First-principles data

[r2SCAN meta-GGA] ordered MoAs0.5P0.5 (space group P-6m2): minimum optical phonon frequency ω_min at the Γ point (imaginary modes negative) = 191.9 cm^-1, phonon contribution to the basal-plane electrical resistivity at 300 K = 15.60 uOhm cm, phonon contribution to the c-axis resistivity at 300 K = 10.60 uOhm cm, e-ph coupling constant = 0.285, electronic MFP λe (T = 300 K) = 8.947 nm
[r2SCAN+rVV10] SnB4O7 (space group Pmn21): E_f = -2.4 eV/atom
[r2SCAN meta-GGA] Fe2NiIr (space group I4/mmm): D_calc = 12.22 g/cm³, energy relative to competing phases = 57 meV/atom, E_coh = 5.38 eV/atom, DOS at the Fermi level = 0.60 per eV per atom
[DFT (PBEsol)] D022 Pd3Nb (space group I4/mmm): atomic volume = 15 Å³ per atom; vs measured: volume 15.01 Å³/atom (diffraction)
[DFT (PBEsol)] CdAu2Ti(110) (space group Fm-3m): surface energy γ = 1.3 J m⁻²
[r2SCAN meta-GGA] Ni3Pb2S2 (space group I213): atomic volume = 18 Å³ per atom; vs measured: Ni3Pb2S2 (R-3m): volume 17.51 Å³/atom (diffraction)
[r2SCAN meta-GGA] CrB-type NbB (space group Cmcm): density of electronic states g(E) within roughly 0.2 eV on either side of the Fermi level = 0.227 states/eV per atom, mean Fermi speed = 6.102 10⁵ m/s, direction-averaged Drude plasma frequency = 4.861 eV, (ρλ)_avg over directions = 14.49 10⁻¹⁶ Ω m²
[r2SCAN meta-GGA] rock-salt BaTe, -0.75% uniaxial strain along [001]: E_strained − E_unstrained = 0.693 meV/atom, applied uniaxial stress (σ > 0 for tension) = -0.562 GPa
[r2SCAN+rVV10] YLa3Cs2Cl14 (space group P2_1/m): D_calc = 3.48 g/cm³, energy relative to competing phases = 23 meV/atom, E_coh = 4.59 eV/atom
[r2SCAN meta-GGA] RbF3 (space group P2_13): atomic volume = 20 Å³ per atom
[DFT (PBE)] WTaMnO6 (space group P4_2nm): magnetization M = 0.0 μB per atom
[r2SCAN meta-GGA] Mg2KAs2 (space group I4/mmm): magnetization M = 0.0 μB per atom
[r2SCAN meta-GGA] Li3Pb7 (space group P63mc): atomic volume = 27 Å³ per atom
[DFT (PBE)] Bi3Ba2F13 (space group P1): E_f = -2.9 eV/atom
[PBE+D3(BJ)] Pt3ZrSe8 (space group P2/m), at 6 GPa: unit-cell parameter a = 6.286 angstrom, b lattice parameter = 3.695 angstrom, length of lattice vector c = 10.08 angstrom, D_calc = 9.283 g/cm³, avg. NN distance rNN = 2.530 angstrom, shortest bond length from Pt to its first coordination sphere = 2.475 angstrom
[PET-MAD-S 1.6 (machine-learned potential)] HfNbC (space group R3m): atomic volume = 15 Å³ per atom
[PBEsol+DMFT at 600 K with a fixed double counting] Fe12ZnN4 (space group Im-3), double counting: fixed, kelvin: 600: magnetic-ion contribution to the states at the poorer edge of the DMFT gap (0 if there is no gap or a wide band sets it) = 0.0 %
[r2SCAN meta-GGA] Al2GaY5Si7 (space group I4_1): D_calc = 4.29 g/cm³, energy relative to competing phases = 44 meV/atom, E_coh = 4.85 eV/atom, DOS at the Fermi level = 0.38 per eV per atom
[r2SCAN+rVV10] Bi2SbGaTe6 (space group Cm), nanosheet, 1 layer: cleavage energy = 0.3 J m⁻²
[r2SCAN+U] VCoSiO5 (space group Cc): FM stabilisation energy against the most favourable competing order = -4 meV per magnetic atom
[DFT (PBEsol)] CrB-type CaSi (space group Cmcm): minimum optical phonon frequency ω_min at the Γ point (imaginary modes negative) = 150.9 cm^-1, e-ph coupling constant = 0.257, electronic MFP λe (T = 300 K) = 8.545 nm
[r2SCAN meta-GGA] Na3MnSe4 (space group I-43m): D_calc = 3.76 g/cm³, E_coh = 2.94 eV/atom
[SevenNet-0 (machine-learned potential)] Al2CuCo (space group P4/mmm), -0.75% uniaxial strain along [100]: E_strained − E_unstrained = 0.170 meV/atom, applied uniaxial stress (σ > 0 for tension) = -0.583 GPa
[r2SCAN meta-GGA] KNa3Mg4B4O12 (space group R3): ε∞ = 2.36, minimum optical vibrational frequency = 122 cm^-1, highest zone-centre phonon wavenumber with the longitudinal-optical (LO) correction = 1395 cm^-1, reciprocal effective permittivity for polarons (1/ε∞ − 1/ε0) = 0.265